{"formula": "ilmenite NaSbO3", "case": "gap: HSE06, wavelength: 589, thickness: 500", "xc": "r²SCAN with independent particles and HSE06's gap, at long wavelengths", "static refractive index in the independent-particle approximation": 1.75, "static birefringence Δn (IPA)": 0.055, "lab value": "refractive index = 1.75 (powder, commercial grade, about 95% pure), size of the birefringence = 0.21 (at 589 nm, optically negative, rotary compensator)"}
{"formula": "CsAsF6", "sg": "R-3", "case": "gap: HSE06, wavelength: 150, thickness: 500", "xc": "r²SCAN with independent particles and HSE06's gap, at long wavelengths", "static refractive index in the independent-particle approximation": 1.43, "static birefringence Δn (IPA)": 0.005}
{"formula": "KVMoO6", "sg": "Pnma", "case": "gap: own, wavelength: 589, thickness: 500", "xc": "r²SCAN with independent particles and r²SCAN's gap, at long wavelengths", "static refractive index in the independent-particle approximation": 2.16, "static birefringence Δn (IPA)": 0.144}
{"formula": "Na3TlF6", "sg": "R3", "case": "gap: HSE06, wavelength: 589, thickness: 500", "xc": "r²SCAN with independent particles and HSE06's gap, at long wavelengths", "static refractive index in the independent-particle approximation": 1.45, "static birefringence Δn (IPA)": 0.006}
{"formula": "BiCdO3", "sg": "R3", "case": "gap: HSE06, wavelength: 589, thickness: 500", "xc": "r²SCAN with independent particles and HSE06's gap, at long wavelengths", "static refractive index in the independent-particle approximation": 2.57, "static birefringence Δn (IPA)": 0.040}